cubic MgScPdCu (F-43m, No. 216); HSE12s; mean atomic volume 16.9 Å³/atom
Hf2ZrNi9 (R-3m); r2SCAN; mean atomic volume 12.7 Å³/atom
Ta4CP2N (P-3m1); PET-OMat-S (machine-learned potential); mean atomic volume 13.5 Å³/atom
orthorhombic NaBaLaWO6 (Pnnn, No. 48); r2SCAN; mean atomic volume 15.1 Å³/atom
BaMgSbBr (P4/nmm); r2SCAN; mean atomic volume 32.5 Å³/atom
monoclinic Mo5Cr (C2/m, No. 12), uniaxial strain ∥ [010]: -0.5%; r2SCAN; mean atomic volume 15.0 Å³/atom
hexagonal Nb4C2AsS (P-6m2, No. 187); r2SCAN; mean atomic volume 14.1 Å³/atom
rhombohedral Sr2Pd (R-3m, No. 166); r2SCAN+rVV10; mean atomic volume 38.3 Å³/atom
tetragonal LaCu2Zn4 (I4/mmm, No. 139); PBEsol; mean atomic volume 15.7 Å³/atom
tetragonal Ba2RuZnN (P4/mmm, No. 123); HSE06; mean atomic volume 25.1 Å³/atom
rock-salt LaS (Fm-3m, No. 225); vdW-DF-cx; mean atomic volume 24.6 Å³/atom; vs lab value: volume = 24.24 Å³/atom (diffraction)
BiScS3 (Pnma); r2SCAN+rVV10; mean atomic volume 23.2 Å³/atom